| Formula | Symmetry | System | Theory | Result | expt. |
|---|---|---|---|---|---|
| K4BaP2 | R3m | - | PBEsol, quasi-harmonic to first order, at constant pressure, with the electrons' part, if any | heat capacity at constant pressure at 300 K by PBEsol 177.1 J/(mol K) | - |
| LaI | P63/mmc | - | DFT-PBEsol | entropy at 298.15 K 89.48 J/(mol K) | - |
| cubic YCd | Pm-3m | - | DFT-PBEsol | mean linear thermal expansion coefficient at 300 K 12.00 10⁻⁶/K; mean Grüneisen parameter at 300 K 1.390; heat capacity at constant pressure at 300 K 51.02 J/(mol K); entropy at 298.15 K 92.06 J/(mol K) | - |
| 3R-copper indium oxide (CuInO2) | - | - | DFT-PBEsol | lowest optical phonon at the zone centre (negative if imaginary) 125.0 cm⁻¹; mean linear thermal expansion coefficient at 300 K 4.143 10⁻⁶/K; thermal expansion coefficient across the c axis at 300 K 4.936 10⁻⁶/K; thermal expansion coefficient along the c axis at 300 K 2.557 10⁻⁶/K; mean Grüneisen parameter at 300 K 0.647; heat capacity at constant pressure at 300 K 80.80 J/(mol K) | - |
| tetragonal Al2TeS2 | I41md | - | a learned potential, harmonic, on a structure that the potential relaxed and DFT didn't | ratio of the lowest phonon gap's upper edge to its lower (1 if there is no gap) by a learned potential 1.09; zero-point energy by a learned potential 47.4 meV per atom; vibrational entropy at 298 K by a learned potential 138.5 J/(mol K) | - |
| GeIr2Se2S | Pc | - | r²SCAN+rVV10, harmonic | vibrational entropy at 298 K by r2SCAN 163.2 J/(mol K); lowest phonon among the waves that double the cell (negative if imaginary) by r2SCAN 74 cm⁻¹; highest phonon at Γ without the LO shift by r2SCAN 361 cm⁻¹; mean phonon frequency by r2SCAN 215 cm⁻¹; zero-point energy by r2SCAN 40.1 meV per atom; ratio of the lowest phonon gap's upper edge to its lower (1 if there is no gap) by r2SCAN 1.07 | - |
| orthorhombic GdCo2NiB2 | Cmmm | - | a learned potential, harmonic, on a structure that the potential relaxed and DFT didn't | ratio of the lowest phonon gap's upper edge to its lower (1 if there is no gap) by a learned potential 1.03; zero-point energy by a learned potential 52.9 meV per atom; vibrational entropy at 298 K by a learned potential 141.0 J/(mol K) | - |
| rhombohedral InVMoO7 | R3 | - | PET-MAD, quasi-harmonic to first order, at constant pressure (on a structure that the potential relaxed and DFT didn't) | heat capacity at constant pressure at 300 K by a learned potential 186 J/(mol K) | - |
| rock-salt aluminum nitride (AlN) | - | - | DFT (LDA) | mean linear thermal expansion coefficient at 300 K 6.452 10⁻⁶/K; mean Grüneisen parameter at 300 K 1.660; heat capacity at constant pressure at 300 K 31.82 J/(mol K); entropy at 298.15 K 19.788 J/(mol K) | AlN (P63mc): heat capacity 30.6 J/(mol K) (ceramic), standard entropy 4.816 cal/(mol K) (298 K); AlN (hexagonal, P63mc): linear thermal expansion coefficient 4.2 10⁻⁶/K |
| ThTi2N4 | Pbcn | - | PET-MAD, harmonic, at constant volume, on a structure that the potential relaxed and DFT didn't | harmonic heat capacity at 298 K by a learned potential 130.9 J/(mol K) | - |
| rhombohedral copper indium sulfide (CuInS2) | R-3m | - | DFT-PBEsol | entropy at 298.15 K 137.04 J/(mol K) | - |
| cubic perovskite potassium magnesium fluoride (KMgF3) | - | - | PET-OMAD-S (machine-learned potential) | mean linear thermal expansion coefficient at 300 K 18.66 10⁻⁶/K; mean Grüneisen parameter at 300 K 1.432; heat capacity at constant pressure at 300 K 110.80 J/(mol K); entropy at 298.15 K 125.35 J/(mol K) | Grüneisen parameter 1.6 |
| rhombohedral KLuTe2 | R-3m | - | r²SCAN+rVV10, harmonic | vibrational entropy at 298 K by r2SCAN 179.2 J/(mol K); lowest phonon among the waves that double the cell (negative if imaginary) by r2SCAN 29 cm⁻¹; highest phonon at Γ without the LO shift by r2SCAN 150 cm⁻¹; mean phonon frequency by r2SCAN 102 cm⁻¹; zero-point energy by r2SCAN 18.9 meV per atom; ratio of the lowest phonon gap's upper edge to its lower (1 if there is no gap) by r2SCAN 1 | - |
| Ruddlesden-Popper barium orthostannate (Ba2SnO4) | - | - | DFT-PBEsol | lowest optical phonon at the zone centre (negative if imaginary) 86.70 cm⁻¹; mean linear thermal expansion coefficient at 300 K 11.01 10⁻⁶/K; mean Grüneisen parameter at 300 K 1.655; heat capacity at constant pressure at 300 K 152.25 J/(mol K); entropy at 298.15 K 195.16 J/(mol K) | - |
| antifluorite Mg2Ge | Fm-3m | - | DFT-PBEsol | lowest optical phonon at the zone centre (negative if imaginary) 217.4 cm⁻¹; mean linear thermal expansion coefficient at 300 K 15.39 10⁻⁶/K; mean Grüneisen parameter at 300 K 1.373; heat capacity at constant pressure at 300 K 70.65 J/(mol K); entropy at 298.15 K 88.83 J/(mol K) | linear thermal expansion coefficient 15 10⁻⁶/K (300 K), Grüneisen parameter 1.46 (polycrystal, 295 K, macroscopic value from thermal expansion and calorimetry), heat capacity 16.62 cal/(mol K) (298 K), standard entropy 20.67 cal/(mol K) (298 K) |
| rock-salt TaC | Fm-3m | at 7.5 GPa | DFT (LDA) | mean linear thermal expansion coefficient at 300 K 4.568 10⁻⁶/K; mean Grüneisen parameter at 300 K 1.890; heat capacity at constant pressure at 300 K 36.48 J/(mol K); entropy at 298.15 K 39.82 J/(mol K) | TaC (Fm-3m) at ambient pressure: linear thermal expansion coefficient 6.5 10⁻⁶/K (ceramic, 298 to 1273 K), heat capacity 8.764 cal/(mol K) (298.15 K); TaC (NaCl type, Fm-3m) at ambient pressure: standard entropy 10.13 cal/(mol K) (298 K) |
| cubic ScRu2Sb | Fm-3m | element: Sb | PBEsol, harmonic | ratio of the lowest phonon gap's upper edge to its lower (1 if there is no gap) by PBEsol 1.21; zero-point energy by PBEsol 35.7 meV per atom; vibrational entropy at 298 K by PBEsol 116.0 J/(mol K); harmonic heat capacity at 298 K by PBEsol 92.4 J/(mol K); mean frequency of Sb's vibrations by PBEsol 162 cm⁻¹; root-mean-square displacement of Sb along one axis at 298 K by PBEsol 0.057 Å | - |
| cubic AgScS2 | Fd-3m | - | r²SCAN, harmonic | ratio of the lowest phonon gap's upper edge to its lower (1 if there is no gap) by r2SCAN 1.08; zero-point energy by r2SCAN 31.1 meV per atom; vibrational entropy at 298 K by r2SCAN 147.6 J/(mol K) | - |
| rhombohedral SbIO6 | R-3 | element: Sb | r²SCAN+rVV10, harmonic | ratio of the lowest phonon gap's upper edge to its lower (1 if there is no gap) by r2SCAN 1.24; zero-point energy by r2SCAN 78.1 meV per atom; vibrational entropy at 298 K by r2SCAN 125.6 J/(mol K); mean frequency of Sb's vibrations by r2SCAN 236 cm⁻¹; mean force constant of Sb by r2SCAN 534 N/m; root-mean-square displacement of Sb along one axis at 0 K by r2SCAN 0.028 Å | - |
| cubic ScNi2Al | Fm-3m | - | PBEsol, quasi-harmonic to first order, at constant pressure | heat capacity at constant pressure at 300 K by PBEsol 95.2 J/(mol K) | - |
| gallium arsenide (GaAs) | - | - | DFT-PBEsol | mean linear thermal expansion coefficient at 300 K 6.193 10⁻⁶/K; mean Grüneisen parameter at 300 K 0.755; heat capacity at constant pressure at 300 K 46.70 J/(mol K); entropy at 298.15 K 66.06 J/(mol K) | linear thermal expansion coefficient 6 10⁻⁶/K (298 K), Grüneisen parameter 0.72 (298 K), heat capacity 50.6 J/(mol K) (zincblende, 300 K), standard entropy 64.2 J/(mol K) (298.15 K, evaluated compilation) |
| tetragonal La3DyC8 | P4/mmm | - | PBEsol, quasi-harmonic to first order, at constant pressure, with the electrons' part, if any | heat capacity at constant pressure at 300 K by PBEsol 239 J/(mol K) | - |
| PbFCl-type BaFI | - | - | DFT-PBEsol | lowest optical phonon at the zone centre (negative if imaginary) 65.50 cm⁻¹; mean linear thermal expansion coefficient at 300 K 25.27 10⁻⁶/K; mean Grüneisen parameter at 300 K 1.714; heat capacity at constant pressure at 300 K 74.91 J/(mol K); entropy at 298.15 K 127.44 J/(mol K) | - |
| Rb | Im-3m | at 6 GPa | DFT (LDA) | heat capacity at constant pressure at 300 K 25.42 J/(mol K); entropy at 298.15 K 60.13 J/(mol K) | Rb (Im-3m) at ambient pressure: heat capacity 31.062 J/(mol K) (298.15 K), standard entropy 76.78 J/(mol K) (298.15 K) |